Q: What does r²SCAN+rVV10 with HSE06 band edges give for the rhombohedral BaTiO3 (11-20)/BaSnO3 (100) heterojunction, lattice match 3?
A: The valence band offset (film relative to the substrate) is -0.207 eV and the conduction band offset (film relative to the substrate) is 0.876 eV.

Task: estimate the DFT (r2SCAN) result for the (10-11) surface plane of Zr5Al3 intermetallic in P6_3/mcm (outermost layer Zr, subsurface Al).
Answer: outward shift δz of outer Zr atoms with respect to mid-slab -0.43 Å

Q: What does r²SCAN+rVV10 and r²SCAN give for the magnesium beryllium telluride MgBeTe2 in Pmn2_1?
A: The maximum longitudinal piezoelectric coefficient e_33* is 0.10 C/m2, the largest longitudinal piezoelectric charge coefficient is 2.4 pC/N, the maximum shear piezoelectric coefficient d is 2.7 pC/N, the magnitude of the piezoelectric charge constant under hydrostatic pressure is 0.7 pC/N, the maximum g_33 over all directions is 34.6 mV m/N and the max. thickness-mode k² is 0.2 %.

Task: estimate the PET-OMAD-S (machine-learned potential) result for LiAl2In3S4Se4 in P-4.
Answer: E_form -0.8 eV/atom

Q: What does PET-OMat-S (machine-learned potential) give for Mn6Se4TeS in Cm (remark: without LO-TO splitting)?
A: The highest-frequency Γ mode without LO–TO splitting is 268 cm^-1.

Task: estimate the r²SCAN+rVV10 result for BaTe (100) grown on RbCaF3 (100).
Answer: ideal work of separation (W_sep) 0.471 J/m², closest atomic contact across the interface 2.82 Å and interfacial dipole shift 1.38 eV

Q: What does DFT (r2SCAN) give for CrPa8S17 in C2/m?
A: The total DOS at the Fermi energy calculated with SOC is 0.70 per eV per atom.

Task: estimate the DFT (r2SCAN) result for Hg7Cu in Fmmm (on the lattice of Ag7Cu).
Answer: lowest zone-centre optic mode frequency (negative when imaginary) 16.33 cm^-1

Q: What does r²SCAN+SOC give for conduction-band electrons in rubidium cadmium bromide RbCdBr3 in Pnma?
A: The peak τ-scaled power factor σS²/τ at room temperature is 2.4 ×10¹⁰ W/(m K² s), the peak τ-scaled power factor σS²/τ at 600 K is 6.5 ×10¹⁰ W/(m K² s) and the peak τ-scaled power factor σS²/τ at 900 K is 11 ×10¹⁰ W/(m K² s).

Q: What does r²SCAN+DMFT at 600 K with a fixed double counting give for TaMn2Fe6 intermetallic in Imm2?
A: The magnetic-ion share of the DMFT DOS at the gap edge where that share is smaller (0 if gapless or if a wide band sets the gap) is 0.00 % and the mean long-time local moment on manganese in dynamical mean-field theory is 3.36 Bohr magnetons.

Q: What does DFT (r2SCAN) give for La3(SeO3)4F in P6_3mc?
A: The frequency of the most intense IR-active phonon is 674 cm^-1, the integrated IR intensity (strongest peak) is 3264 km/mol, the ΣI_IR is 11569 km/mol and the highest infrared-active longitudinal optical mode frequency is 862 cm^-1.

Task: estimate the DFT (r2SCAN) result for InGaAlP2As in Cm.
Answer: theoretical VBM–CBM gap 1.3 eV

Task: estimate the MS-PBEl result for the (11-20) surface plane of ordered YTe0.5S0.5 in R3m (t_film = 9.9 Å) (remark: doubtful: it includes the strain energy of another functional's geometry).
Answer: specific surface energy 0.9 J/m²

Task: estimate the DFT-PBEsol result for ZrTi3C2S2 in P3m1.
Answer: density of electronic states g(E) within roughly 0.2 eV on either side of the Fermi level 0.241 states/eV per atom, polycrystalline shear modulus in the Voigt-Reuss-Hill approximation 139.3 GPa, Young's modulus (Voigt–Reuss–Hill average) 335.8 GPa, elastic stiffness constant C11 344.0 GPa, elastic stiffness constant C12 96.29 GPa and elastic stiffness constant C13 115.8 GPa

Task: estimate the DFT (r2SCAN) result for Ba2Sr2Au intermetallic in P4/mmm.
Answer: electric field gradient V_zz at Sr -6.41 ×10²¹ V/m², electric field gradient asymmetry η at the strontium nucleus 0.03, absolute value of eQV_zz/h at the strontium nucleus 47.3 MHz and frequency of the uppermost Sr NQR line 7.88 MHz

Q: What does r²SCAN+rVV10 with HSE06 band edges give for the NiSi2 (110)–monolayer MoS2 interface (remark: this method failed a lab check: a barrier's change between two contacts, against spectra)?
A: The Schottky barrier to the conduction band is 0.704 eV and the Schottky barrier to the valence band is 1.37 eV.

Task: estimate the DFT (r2SCAN) result for CoNi2 in Pnma.
Answer: E_form 0.0 eV/atom

Task: estimate the DFT (r2SCAN) result for SrSc4Cu5 intermetallic in P4/mmm.
Answer: C11 117 GPa, C12 57.2 GPa, C13 54.2 GPa, C33 130 GPa, C44 33.2 GPa and C66 47.4 GPa

Q: What does DFT (r2SCAN) give for the (0001) surface plane of lithium copper zinc phosphide Li24CuZn7P4 in P3m1?
A: The r2SCAN-calculated energy of nondissociative adsorption of N2 is -0.84 eV.

Task: estimate the DFT (r2SCAN) result for the niobium boride NbB2 in I4_1/amd.
Answer: electric field gradient V_zz at Nb -2.54 ×10²¹ V/m², electric field gradient asymmetry η at the niobium nucleus 0.00, absolute value of eQV_zz/h at the niobium nucleus 19.7 MHz, frequency of the uppermost Nb NQR line 3.28 MHz, electric field gradient V_zz at B 0.20 ×10²¹ V/m² and electric field gradient asymmetry η at the boron nucleus 0.28
In experiments on NbB2 (P6/mmm), the quadrupole coupling is 33.6 MHz (for Nb, for ⁹³Nb, by nuclear magnetic resonance, on a powder).

Q: What does r²SCAN+SOC give for p-type carriers in sulvanite-type Cu3TaS4?
A: The peak τ-scaled power factor σS²/τ at room temperature is 15 ×10¹⁰ W/(m K² s), the peak τ-scaled power factor σS²/τ at 600 K is 37 ×10¹⁰ W/(m K² s) and the peak τ-scaled power factor σS²/τ at 900 K is 52 ×10¹⁰ W/(m K² s).

Task: estimate the r²SCAN+SOC result for the strontium calcium tin telluride SrCaSn2Te4 in P2/m.
Answer: undoped electrical conductivity over relaxation time at 600 K 2.8e-05 ×10¹⁸ per Ω m s and undoped electrical conductivity over relaxation time at 900 K 0.0026 ×10¹⁸ per Ω m s

Q: What does hybrid DFT (HSE06) give for the strontium yttrium oxide SrYO in C2/m?
A: The theoretical VBM–CBM gap is 0.0 eV.

Q: What does DFT (r2SCAN) give for the ruthenium phosphide RuP3 in P-1 (temp. 300 K)?
A: The intragrain lattice thermal conductivity along a for a grain size of 100 nm is 15 W/(m·K), the κ_L along b in a single 100 nm grain is 14 W/(m·K) and the c-axis lattice thermal conductivity of a single 100 nm grain is 13 W/(m·K).

Q: What does DFT (r2SCAN) give for Cu2ZnSiTeS3 in Cm?
A: The ion-clamped dielectric constant is 7.71, the lattice contribution to the static dielectric constant is 2.47, the refractive index n is 2.78, the optical birefringence is 0.132, the optical reflectivity at photon energies below E_g is 0.221 and the electronic polarizability volume is 26.2 Å³ per formula unit.

Q: What does DFT (r2SCAN) give for the yttrium titanium nitride YTiN2 in P4/nmm?
A: The magnetic moment per atom is 0.0 Bohr magnetons per atom.

Task: estimate the r²SCAN+rVV10 with HSE06 band edges result for Ba_K in potassium lanthanum sulfide KLaS2 in R-3m (growth conditions most conducive to defect formation).
Answer: formation energy with the Fermi level at midgap -1.04 eV

Q: What does DFT (r2SCAN) give for TaNb14Zn intermetallic in P4/mmm?
A: The average volume of tantalum atoms by Bader partitioning is 18.8 Å3, the average volume of niobium atoms by Bader partitioning is 17.8 Å3 and the average volume of zinc atoms by Bader partitioning is 17.5 Å3.

Task: estimate the DFT (r2SCAN) result for huntite-type YGa3(BO3)4 in R32 (temp. 600 K).
Answer: size of cubic forces relative to harmonic forces in per cent for classical thermal motion 18, percentage contribution of four-phonon processes to the scattering of heat-carrying phonons 23 and percentage contribution of tunneling to thermal conductivity 31

Task: estimate the r²SCAN+rVV10 result for CaMg2N2 (0001) grown on SrO (100).
Answer: ideal work of separation (W_sep) 0.60 J/m², closest atomic contact across the interface 2.01 Å and interfacial dipole shift 1.38 eV

Q: What does MS-B86bl give for VMo2 in C2/m?
A: The theoretical VBM–CBM gap is 0.0 eV.

Task: estimate the DFT (r2SCAN) result for Fe2AsTe3 in Pm.
Answer: NN Fe–As separation 2.39 Å and NN Fe–Te separation 2.53 Å